Computed values

SnPSe (#71) by DFT-r2SCAN → cell volume per atom 29 Å^3/atom
HfSr₄O₆ (#167) by DFT-r2SCAN → cell volume per atom 16 Å^3/atom
Co₂SiP (#14) by DFT-r2SCAN → cell volume per atom 11 Å^3/atom
Cu₇Rh (#225), -2% biaxial strain parallel to (001) by DFT-PBEsol → cell volume per atom 12 Å^3/atom
La₂O₂Se (#164) by DFT-r2SCAN → cell volume per atom 21 Å^3/atom; vs experiment: volume 20.44 Å³/atom (diffraction)
MoHgO₄ (#13) by r2SCAN+U → cell volume per atom 13 Å^3/atom; vs experiment: MoHgO4 (C2/c): volume 13.58 Å³/atom (diffraction)
SnSiC₄N₈ (#215) by PET-OMat-S (machine-learned potential) → cell volume per atom 25 Å^3/atom
TiZr₃Pb₄O₁₂ (#8) by DFT-r2SCAN → cell volume per atom 14 Å^3/atom
OsCa₃LiO₆ (#167) by DFT-PBE → cell volume per atom 12 Å^3/atom; vs experiment: volume 12.17 Å³/atom (290 K, diffraction)
PdSrSb (#187) by PET-OMAD-S (machine-learned potential) → cell volume per atom 26 Å^3/atom
V₀.₇₅Mo₂.₂₅Si (#223), configurationally random alloy by DFT-r2SCAN → cell volume per atom 14 Å^3/atom
pyrite-type OsTe₂ by DFT (LDA) → cell volume per atom 21 Å^3/atom; vs experiment: volume 21.81 Å³/atom (diffraction)
Co₄NiNb (#216) by r2SCAN+rVV10 → cell volume per atom 12 Å^3/atom
NaCaPt2P2 (Pmc21) by DFT-r2SCAN → cell volume per atom 20 Å^3/atom
CuMgAlTe3 (P2221) by r2SCAN+rVV10 → cell volume per atom 29 Å^3/atom
MoSrON₂ (#26) by DFT-r2SCAN → cell volume per atom 14 Å^3/atom
BiPb₂Te₄ (#12) by r2SCAN+rVV10 → cell volume per atom 35 Å^3/atom
AuRuZrMg (#99) by DFT-r2SCAN → cell volume per atom 18 Å^3/atom
SnZr₃ (#63) by DFT-HSE06 → cell volume per atom 22 Å^3/atom; vs experiment: SnZr3 (Pm-3n): volume 22.31 Å³/atom (diffraction)
TiPdAu2 (Pmmn) by DFT-PBEsol → cell volume per atom 16 Å^3/atom
AlInScMg (#47) by AM05 → cell volume per atom 20 Å^3/atom
Mg₂SrSb₂O₈ (#148) by DFT-PBEsol → cell volume per atom 13 Å^3/atom
chalcopyrite CdSiAs2 (I-42d) by r2SCAN+rVV10 → cell volume per atom 24 Å^3/atom
Ru₅CoNb₄ (#12) by DFT-r2SCAN → cell volume per atom 15 Å^3/atom
IrPt2Ag (Pmmm) by optB88-vdW → cell volume per atom 16 Å^3/atom
AlU (#51) by DFT-r2SCAN → cell volume per atom 18 Å^3/atom
Ga₂V₃TaC₂ (#156) by DFT-r2SCAN → cell volume per atom 12 Å^3/atom
ScCuSn (P63mc) by r2SCAN-L → cell volume per atom 19 Å^3/atom
InNaAs (#12) by DFT-HSE06 → cell volume per atom 27 Å^3/atom
Ti5ZnAl2 (I4/mmm) by DFT-r2SCAN → cell volume per atom 16 Å^3/atom
HfYLaSe₅ (#14) by r2SCAN+rVV10 → cell volume per atom 24 Å^3/atom
Ga₃Co₇ (#12) by DFT-PBEsol → cell volume per atom 11 Å^3/atom